DFT results

Within HSE06 hybrid DFT, NaTi2N3 [Cmcm] is found to have a calculated least direct gap of 0.82 eV, a calculated band gap with spin-orbit coupling of 0.82 eV and a calculated least direct gap with spin-orbit coupling of 0.82 eV.
Within r2SCAN meta-GGA, Ga4Pt6Ba [P-6m2, no. 187] is found to have a shear modulus of 45.1 GPa, a Young's modulus of 123 GPa, a Poisson ratio of 0.37, a density of 14 g/cm³, a hydrostatic bulk modulus of 156 GPa and a universal anisotropy index of 0.02.
Ga3Ni [Pnma, no. 62] was studied in r2SCAN meta-GGA, where its field gradient Vzz (Ni) equals -0.84 ×10²¹ V/m², its field gradient's asymmetry (Ni) equals 0.13, its quadrupole coupling size (Ni) equals 3.31 MHz and its highest NQR line (Ni) equals 1.66 MHz.
Zr4PS5 [C2/m, no. 12] was studied in r2SCAN meta-GGA, where its permittivity at 633 nm (ε1) equals 4.8 and its permittivity at 633 nm (ε2) equals 9.2.
Within r2SCAN meta-GGA, amorphous tantalum-copper-nitrogen (51 at.% Ta, 27 at.% Cu and 22 at.% N) (remark: a learned potential made the glass; this method failed its lab check) is found to have a total thermal conductivity (600 K) of 7.69 W/(m K).
Within r2SCAN+rVV10, amorphous Sn-Ge-Zn-O (cation ratio Sn:Ge:Zn = 50:30:20) (remark: a learned potential made the glass) is found to have a Cahill-Pohl minimum thermal conductivity at 300 K of 0.96 W/(m K), a Cahill-Pohl minimum thermal conductivity at high temperature of 1.1 W/(m K), a longitudinal speed of sound of 5.02 km/s and a transverse speed of sound of 2.70 km/s.
Within r2SCAN meta-GGA, Zr3NiIrAuZn3 [P-6] is found to have a unscreened plasma energy of free electrons of 3.23 eV, a least unscreened plasma energy over polarisations of 2.63 eV, a lowest plasmon of 14.03 eV, a sunlight absorbed by an opaque piece of 42 %, a daylight through a 10 nm film of 17 % and a width of hyperbolic range of 0.00 eV.
Gd2(C3H2O6)3·6H2O [R32, no. 155] was studied in r2SCAN+rVV10, where its electron effective mass equals 17.00 electron masses.
Within r2SCAN+rVV10, Sr2BaCs3Cl9 [P-3m1, no. 164] is found to have an electron density of states mass of 0.46 m_e, an effective density of conduction states at 300 K of 7.9e+18 per cm³, a distance to the next conduction band of 0.72 eV, a hole mass of 3.4 m_e, a hole density of states mass of 9.1 m_e and an effective density of valence states at 300 K of 6.9e+20 per cm³.
Within r2SCAN meta-GGA, TbCsS2 [P6_3/mmc, no. 194] is found to have a magnetic moment of 1.5 μB per atom.
Within r2SCAN meta-GGA, Nb5Si2Sb [I4/mcm] is found to have a states at Fermi level with spin-orbit coupling of 0.50 per eV per atom.
Nb4TaHfB8 [C2/m, no. 12] was studied in r2SCAN meta-GGA, where its shortest distance from Ta to its first shell of neighbours equals 2.464 Å and its longest distance from Ta to its first shell of neighbours equals 2.500 Å.
Y2Ge2O7 [P-1] was studied in r2SCAN meta-GGA, where its energy above hull equals 30 meV/atom, its cohesive energy equals 6.09 eV/atom and its density equals 5.12 g/cm³.
Within r2SCAN+rVV10, KRaVS4 [P21/m] is found to have a distance to the next valence band of 0.03 eV.
The (01-12) surface of CuCrO2 [R-3m] was studied in r2SCAN+U, where its surface energy equals 1.2 J/m².
Within PET-OMAD-S (machine-learned potential), Ti3BC3 [P4/mmm, no. 123] is found to have a lowest optical phonon at the zone centre (negative if imaginary) of 170.9 cm⁻¹.
Cd3LaP3 [P6_3/mmc, no. 194] was studied in r2SCAN meta-GGA, where its band centre from the valence band top (filled shells, P 3p) equals -2.55 eV.
Ba2Au2In [P4/mbm] was studied in r2SCAN meta-GGA, where its wavelength (dip in reflectance) equals 390 nm and its reflectance (dip in reflectance) equals 33 %.
Experiment gives TbFeO3 (Pnma) a formation enthalpy of -1384 kJ/mol, or -2.869 eV/atom (compiled experimental thermochemistry). Within DFT (PBEsol), TbFeO3 [Pnma] is found to have a formation energy of -2.5 eV per atom.
Within r2SCAN+rVV10, a neutral missing F atom in tin(IV) fluoride [I4/mmm, no. 139] (site 4e at 0 0 0.25, F-rich) is found to have a unrelaxed formation energy of 4.27 eV and a change of net moment of 1 μB.
ZnPd7Ni4 [P4/mmm, no. 123] (double counting: fixed, kelvin: 600) was studied in PBEsol+DMFT at 600 K with a fixed double counting, where its magnetic ions' share of the states at the poorer edge of the gap by DMFT, taken as 0 if there is no gap or a wide band sets it equals 0.00 %.
Within r2SCAN meta-GGA, CdAg2GeS4 [I-42m, no. 121] is found to have a magnetic moment of 0.0 μB per atom.
Within PBEsol+D3, MgCdSSe [P3m1] (-1% biaxial strain in the (0001) plane) is found to have an energy relative to the unstrained cell of 1.267 meV/atom and a mean in-plane stress, positive in tension of -0.846 GPa.
NiIr2Fe (100) [I-4m2, no. 119] (5.5 Å film) was studied in r2SCAN meta-GGA (remark: doubtful), where its work function equals 5.1 eV.